Calculated properties

At the DFT-PBEsol level, the (101) facet of tetragonal SrCoZnP (P4/nmm) (7.0-Å-thick slab) shows a magnetic moment of 0.00 μ_B/atom.
At the DFT-HSE06 level, orthorhombic MoAlO4 (Cmmm) (in the unit cell of MoInO4) shows a lowest zone-center optical phonon frequency (negative if imaginary) of -276.6 1/cm.
At the DFT-r2SCAN level, orthorhombic rhodium monoarsenide (Pnma) shows a ⟨q_Bader⟩(Rh) of -0.09 e and a ⟨q_Bader⟩(As) of 0.09 e.
At the DFT-r2SCAN level, tetragonal ZrIn3 (I4/mmm) shows a √⟨u²⟩ per Cartesian component for Zr at 0 K of 0.037 angstrom and a √⟨u²⟩ per Cartesian component for In at 0 K of 0.040 angstrom.
According to DFT-r2SCAN, monoclinic Ca2ZnGe (P21/m) has a reflectivity for light of wavelength 450 nm of 48 %, a reflectivity for light of wavelength 550 nm of 54 %, a reflectivity for light of wavelength 633 nm of 58 % and a reflectivity for light of wavelength 650 nm of 59 %.
According to DFT-r2SCAN, orthorhombic LiMgP (Pnma) has a distance to the convex hull of 12 meV per atom, an atomization energy per atom of 3.11 eV/atom and a D_calc of 1.91 g/cm^3.
According to DFT-HSE06, orthorhombic RaLa3Ni2O8 (Amm2) has a maximum absolute local magnetic moment on Ni (atomic-sphere integration) of 1.59 Bohr magnetons.
According to SCAN, tetragonal TaCo2Ga (P4/mmm) has a cell volume per atom of 13.0 Å^3/atom. Measurements on TaCo2Ga (Fm-3m) find a volume of 12.99 Å³/atom (diffraction).
According to DFT-r2SCAN, a dilute Ir solute in hexagonal La10Si8O3 (P6/mmm) (remark: it replaces Si; with a chemical potential of -1.13 eV for the replaced atom) has a heat of solution with respect to the pure elemental solute of -1.37 eV.
At the r2SCAN+D3(BJ) level, monoclinic ScBiSb2Se2Te4 (Pm) ((010)-plane biaxial strain: +0.5%) shows a lowest zone-center optical phonon frequency (negative if imaginary) of 38.69 1/cm.
At the r2SCAN shifted to the HSE06 gap+SOC level, cubic K2TlNpO6 (Fm-3m) shows a RI (long-wavelength limit) of 2.18, an optical dielectric constant of 4.77, an optical constant n at 589 nm of 2.31, a direct absorption edge (α = 1 μm⁻¹) of 2.74 eV, a calculated onset–gap separation (E_onset − E_gap) of 0.48 eV and a direct absorption edge (α = 10 μm⁻¹) of 3.65 eV.
According to r2SCAN+rVV10, monoclinic BaSr5Te6 (C2/m) (evaluated at temperature T = 600 K) has a median MFP of heat-carrying phonons of 15 nm, a median group velocity v_g of the heat carriers of 1.7 km s⁻¹ and a median relaxation time τ of the heat carriers of 7.8 ps.